Calculated properties

Calculations on BiIrO5Y (#12) with r2SCAN+rVV10 yield a V/N of 13.6 Å³ per atom. Calculations on the BaF2(111) (Fm-3m)/Ba2Bi2O5(10-1) (P21/c) heterojunction with r2SCAN+rVV10 with HSE06 band edges yield a barrier height for holes going from BaF2 to Ba2Bi2O5 of -3.80 eV and a barrier height for electrons going from Ba2Bi2O5 to BaF2 of 2.31 eV. Calculations on MoTi2 (#12) with DFT-r2SCAN yield an occupation n_3d per Ti atom of 2.9, a band center ε_3d − EF of occupied Ti states of -1.35 eV, an occupation n_4d per Mo atom of 5.6 and a band center ε_4d − EF of occupied Mo states of -1.83 eV. With r2SCAN+rVV10, we obtain for the TiN(100) (Fm-3m)/InGaSb2(001) (P-4m2) [zincblende (100)] interface a closest atomic contact across the interface of 2.43 Å and an interfacial dipole of -1.22 eV. With r2SCAN+U, we obtain for CoKO2 (#129) a K RMS displacement per axis at 298 K of 0.117 Å, a Co RMS displacement per axis at 298 K of 0.080 Å and an O RMS displacement per axis at 298 K of 0.100 Å. Calculations on IrLaSb2 (#65) with r2SCAN+rVV10 yield an interband imaginary permittivity ε″ at 3 eV of 16 and an interband imaginary permittivity ε″ at 5 eV of 11. Calculations on ordered MgSe0.5S0.5 (#115) with DFT-r2SCAN yield a formation energy per atom of -1.55 eV/atom. With optPBE-vdW, we obtain for cubic Laves phase Ni2Sc a V/N of 13.8 Å³ per atom. As measured, it has a volume of 13.84 Å³/atom (diffraction). With DFT-r2SCAN, we obtain for CuHf6O13 (#2) a mass per unit volume of 9.68 g cm⁻³ and an atomisation energy per atom of 7.41 eV/atom. Calculations on GeLaPPd (#129) with DFT-r2SCAN yield a dNN(Ge–P) of 2.30 Å, a dNN(Pd–Ge) of 2.49 Å and a dNN(La–P) of 2.99 Å. With HSE06+SOC, we obtain for GePdS (#29) a Sc (undoped, 300 K) of -553 μV/K, a Sc (undoped, 600 K) of -315 μV/K and a Sc (undoped, 900 K) of -229 μV/K. Calculations on C2MgMnO6 (#148) (under biaxial strain of -0.5% in the (10-10) plane) with DFT-HSE06 yield a magnetic moment per atom of 0.50 Bohr magnetons per atom. Calculations on CaCl6GaNp (#163) with DFT-HSE06 yield a computed smallest direct band-gap energy Eg,dir of 3.85 eV. With DFT-r2SCAN, we obtain for B4InLiO10Sr2 (#14) an occupation n_2p per O atom of 5.0 and an occupied O 2p band centre relative to the VBM of -2.62 eV. Calculations on melt-quenched amorphous Si24.1Al13.6O49.9N12.5 with r2SCAN with HSE06's shift (remark: a learned potential made the glass) yield a computed Tauc gap energy ET of 5.75 eV and an index of refraction at 633 nm of 1.653. Calculations on p-type conduction in Se2SrTe (#6) with HSE06+SOC yield a maximum S²σ/τ at room temperature for abs(S) ≥ 100 μV/K of 4.5 ×10¹⁰ W/(m K² s). Calculations on Pb2GeO4 (lead orthogermanate) (#139) with DFT-HSE06 yield a formation energy per atom of -1.26 eV/atom. Calculations on v_O in C8H12Br2O4 (#14) (at (0.12, 0.07, 0.11) on a 4e lattice site) with r2SCAN+rVV10 with HSE06 band edges (remark: Its formation energy is below zero at every Fermi level, so either the crystal takes up this defect in bulk, or a competing phase that would limit it isn't listed) yield an unpaired electron number in the q = 0 state of 0.00 and an unpaired electron number in the q = -1 state of 1. With r2SCAN+rVV10, we obtain for CaLa3Sb4 (#221) a bulk modulus K of 52 GPa. Calculations on Mo2O8TlY (#164) with DFT-r2SCAN yield a dNN(Mo–O) of 1.72 Å, a dNN(Y–O) of 2.24 Å and a dNN(Tl–O) of 2.97 Å. With DFT-HSE06, we obtain for Sr2ScInSe5 (Cmc21) a computed smallest direct band-gap energy Eg,dir of 2.31 eV and a bandgap calculated with spin–orbit coupling (SOC) of 2.21 eV. Calculations on AgInMn2Te4 (#121) (under biaxial strain of -0.75% in the (001) plane) with DFT-HSE06 yield a frequency of the lowest Γ-point optical mode (negative values denote imaginary frequencies) of 39.01 cm-1. Calculations on Se_As in As4Ba3Si2 (#15) (at (0.24, 0.43, 0.25), Wyckoff 8f, defect E_form minimized over allowed chemical potentials) with r2SCAN+rVV10 with HSE06 band edges yield a defect formation energy at mid-gap of 0.61 eV. With r2SCAN+rVV10 and r2SCAN, we obtain for MgBeSn2As4 (I-4) a frequency of the most intense Raman mode of 176 cm-1, an area % of the strongest Raman peak of 28, a Raman scattering efficiency of the most intense mode of 13000 ×10⁻⁹ per cm per sr, a differential Raman cross section per unit volume summed over all lines of 45000 ×10⁻⁹ per cm per sr and a mean optical dielectric constant of 10.96. Calculations on the (101) facet of SrCr2O7 (strontium dichromate) (#137) with DFT-r2SCAN yield an E_ads (H2O, metal/metalloid ion site) of -1.05 eV, an E_ads (NH3, metal/metalloid ion site) of -0.92 eV and a cation-site adsorption energy of H2O relative to that of NH3 of -0.13 eV. With DFT-r2SCAN, we obtain for La6PdCu (I4/mmm) a density of electronic states at εF of 1.04 per eV per atom. Calculations on FePd2Pt2Rh (#26) with DFT-r2SCAN yield a Fe-3d N(EF) per eV per Fe atom of 0.44, a Rh-4d N(EF) per eV per Rh atom of 1.09, a Pd-4d N(EF) per eV per Pd atom of 0.64 and a Pt-5d N(EF) per eV per Pt atom of 0.69. Calculations on Ru5Sc6Sn (#71) with DFT-r2SCAN yield an electric field gradient (EFG) Vzz at tin nuclei of 3.96 ×10²¹ V/m² and a Sn quadrupolar asymmetry parameter ηQ of 0.30. Calculations on ordered Hg0.2Zn0.8Te (#160) (external pressure of 2 GPa) with DFT-HSE06 yield an a-axis lattice constant of 4.342 Å, a c-axis length of 53.37 Å, a mass per unit volume of 6.288 g cm⁻³, an average nearest-neighbour interatomic distance of 2.642 Å, a shortest Zn–neighbor distance in the first coordination shell of 2.620 Å and a longest center-to-vertex distance in the Zn coordination polyhedron of 2.646 Å. With DFT-r2SCAN, we obtain for FeNd4OS6 (#186) (remark: has imaginary modes; without LO-TO splitting) a highest phonon wavenumber at q = 0 (without LO–TO splitting) of 420 cm-1. Calculations on ZrTiAsP (P-6m2) with DFT-r2SCAN yield an unscreened plasma energy of the conduction electrons of 2.56 eV, a minimum principal-axis bare plasma energy ħω_p,min of 1.92 eV, a first (lowest) plasmon energy of 19.13 eV, a solar absorptivity of the opaque material of 47 %, a VLT (10 nm film) of 26 % and a hyperbolic bandwidth of 0.00 eV. Calculations on migration of the Ar interstitial in MoS2 (molybdenum disulphide) (#194) (bulk 2H, q=0) with DFT-r2SCAN (remark: r2SCAN's barrier changed by -0.35 eV from the smaller supercell to the larger, so it may not be converged in the cell's size) yield a migration energy for two-dimensional diffusion in the (0 0 1) plane of 1.41 eV.